Computed values

orthorhombic Sr6Pd2In (Immm)
functional: r²SCAN
energy above hull: 39 meV/atom
cohesive energy: 2.81 eV/atom
states at Fermi level: 0.67 per eV per atom
unenhanced Sommerfeld coefficient: 14.22 mJ/(mol K²)
density: 4.42 g/cm³

Ce5O4N (I4/m)
functional: r²SCAN
energy above hull: 1 meV/atom
cohesive energy: 6.44 eV/atom
states at Fermi level: 0.48 per eV per atom
unenhanced Sommerfeld coefficient: 11.3 mJ/(mol K²)
density: 8.11 g/cm³

trigonal Pb3TaTi2O9 (P-3m1)
functional: PBEsol+DMFT
electronic heat capacity coefficient γ: 13.67 mJ/(mol K²)

tetragonal LaIr2Si2N (I4/mmm)
functional: r²SCAN
energy above hull: 0.0 meV/atom
cohesive energy: 6.64 eV/atom
states at Fermi level: 0.32 per eV per atom
unenhanced Sommerfeld coefficient: 4.50 mJ/(mol K²)
density: 10.26 g/cm³
formation energy with spin-orbit coupling: -1.242 eV/atom

MgPd8Au2 (C2/m)
functional: r²SCAN
energy above hull: 12 meV/atom
cohesive energy: 3.98 eV/atom
states at Fermi level: 0.98 per eV per atom
unenhanced Sommerfeld coefficient: 25.3 mJ/(mol K²)
density: 12.4 g/cm³
formation energy with spin-orbit coupling: -0.227 eV/atom

tetragonal AgCuMnF6 (P42nm)
functional: r2SCAN+U
energy above hull: 68 meV/atom
states at Fermi level: 0.12 per eV per atom
unenhanced Sommerfeld coefficient: 2.61 mJ/(mol K²)
density: 4.90 g/cm³

BaTaO3 (Pm-3m)
functional: r²SCAN
energy above hull: 40 meV/atom
cohesive energy: 6.85 eV/atom
states at Fermi level: 0.23 per eV per atom
unenhanced Sommerfeld coefficient: 2.75 mJ/(mol K²)
density: 8.88 g/cm³
formation energy with spin-orbit coupling: -3.143 eV/atom

PaAsTe (I4/mmm)
functional: r2SCAN+rVV10
energy above hull: 0.0 meV/atom
cohesive energy: 5.20 eV/atom
states at Fermi level: 0.74 per eV per atom
unenhanced Sommerfeld coefficient: 5.25 mJ/(mol K²)
density: 9.54 g/cm³
formation energy with spin-orbit coupling: -1.075 eV/atom

MnCo3B4 (Pm)
functional: r2SCAN+DMFT at 600 K with a fixed double counting
magnetic ions' share of the states at the poorer edge of the gap by DMFT, taken as 0 if there is no gap or a wide band sets it: 0.00 %
electronic heat capacity coefficient by DMFT: 21.6 mJ/(mol K²)

CuInTe2 (R3m)
functional: GGA-PBEsol
entropy at 298.15 K: 176.20 J/(mol K)
experimental value: CuInTe2 (I-42d): standard entropy 180.8 J/(mol K) (298 K, integrated from measured Cp, low-temperature calorimetry)

ScZnAl2 (P4/mmm)
functional: r²SCAN
energy above hull: 3 meV/atom
cohesive energy: 3.62 eV/atom
states at Fermi level: 0.29 per eV per atom
unenhanced Sommerfeld coefficient: 2.72 mJ/(mol K²)
density: 4.07 g/cm³

tetragonal Sr3Rh2O7 (I4/mmm)
functional: r²SCAN
energy above hull: 36 meV/atom
cohesive energy: 5.04 eV/atom
states at Fermi level: 0.39 per eV per atom
unenhanced Sommerfeld coefficient: 11.2 mJ/(mol K²)
density: 6.16 g/cm³

tetragonal BaIr2Zn2B (P4/mmm)
functional: r²SCAN
energy above hull: 3 meV/atom
cohesive energy: 4.69 eV/atom
states at Fermi level: 0.33 per eV per atom
unenhanced Sommerfeld coefficient: 4.62 mJ/(mol K²)
density: 10.41 g/cm³
formation energy with spin-orbit coupling: -0.442 eV/atom

tetragonal HfNi5As (P4/mmm)
functional: PBEsol+DMFT
electronic heat capacity coefficient γ: 12.278 mJ/(mol K²)

tetragonal Ti4NiZn (P4/mmm)
functional: r²SCAN
energy above hull: 0.0 meV/atom
cohesive energy: 4.38 eV/atom
states at Fermi level: 0.69 per eV per atom
unenhanced Sommerfeld coefficient: 9.78 mJ/(mol K²)
density: 5.72 g/cm³

tetragonal PtS (P42/m)
functional: r²SCAN
isochoric heat capacity (50 K): 11.4 J/(mol K)
isochoric heat capacity (100 K): 23.4 J/(mol K)
isochoric heat capacity (200 K): 37.6 J/(mol K)
isochoric heat capacity (298 K): 43.4 J/(mol K)
isochoric heat capacity (600 K): 48.2 J/(mol K)
isochoric heat capacity (1000 K): 49.2 J/(mol K)
experimental value: PtS (P42/mmc): heat capacity 43.4 J/(mol K) (298.15 K, evaluated table of thermochemical data)

orthorhombic TaTi2MoP4 (Pmm2)
functional: PBEsol+DMFT
electronic heat capacity coefficient γ: 22.352 mJ/(mol K²)

triclinic CuC6O4N8H4 (P-1)
functional: r2SCAN+rVV10
isochoric heat capacity (50 K): 64 J/(mol K)
isochoric heat capacity (100 K): 136 J/(mol K)
isochoric heat capacity (200 K): 216 J/(mol K)
isochoric heat capacity (298 K): 278 J/(mol K)
isochoric heat capacity (600 K): 409 J/(mol K)
isochoric heat capacity (1000 K): 485 J/(mol K)

orthorhombic K3P11 (Pbcn)
functional: r2SCAN+rVV10
isochoric heat capacity (50 K): 88 J/(mol K)
isochoric heat capacity (100 K): 165 J/(mol K)
isochoric heat capacity (200 K): 262 J/(mol K)
isochoric heat capacity (298 K): 302 J/(mol K)
isochoric heat capacity (600 K): 336 J/(mol K)
isochoric heat capacity (1000 K): 344 J/(mol K)

monoclinic CaYAuTe3 (P21/m)
functional: r2SCAN+rVV10
vibrational entropy (50 K): 60.0 J/(mol K)
vibrational entropy (100 K): 129.6 J/(mol K)
vibrational entropy (200 K): 222.0 J/(mol K)
vibrational entropy (298 K): 279.6 J/(mol K)
vibrational entropy (600 K): 382.8 J/(mol K)
vibrational entropy (1000 K): 459.0 J/(mol K)

orthorhombic SrAgSn (Imm2)
functional: r²SCAN
energy above hull: 0.0 meV/atom
cohesive energy: 3.22 eV/atom
states at Fermi level: 0.33 per eV per atom
unenhanced Sommerfeld coefficient: 2.31 mJ/(mol K²)
density: 6.38 g/cm³
formation energy with spin-orbit coupling: -0.579 eV/atom

cubic CsPaO3 (Pm-3m)
functional: PBEsol, harmonic
ratio of the lowest phonon gap's upper edge to its lower (1 if there is no gap) by PBEsol: 1.81
zero-point energy by PBEsol: 43.0 meV per atom
vibrational entropy at 298 K by PBEsol: 142.0 J/(mol K)
frequency of the octahedra's tilt (negative if imaginary) by PBEsol: 168 cm⁻¹

YSc2AlS6 (R3)
functional: r²SCAN
vibrational entropy (50 K): 17 J/(mol K)
vibrational entropy (100 K): 72 J/(mol K)
vibrational entropy (200 K): 185 J/(mol K)
vibrational entropy (298 K): 270 J/(mol K)
vibrational entropy (600 K): 435 J/(mol K)
vibrational entropy (1000 K): 560 J/(mol K)

tetragonal Lu2RuAgC (P4/mmm)
functional: PBEsol+DMFT
electronic heat capacity coefficient γ: 5.795 mJ/(mol K²)